crystal; symmetry; case; theory; electronic heat capacity coefficient γ [mJ/(mol K²)]; expt.
Ni3In; P63/mmc; +4.5% biaxial strain in the (11-20) plane; PBEsol+DMFT; 27.180; Ni3In (P63/mmc): Sommerfeld coefficient = 51.6 mJ/(mol K²) (with the phonons' share taken from Ni₃Sn, at a low temperature, from the heat capacity, on a sintered polycrystal)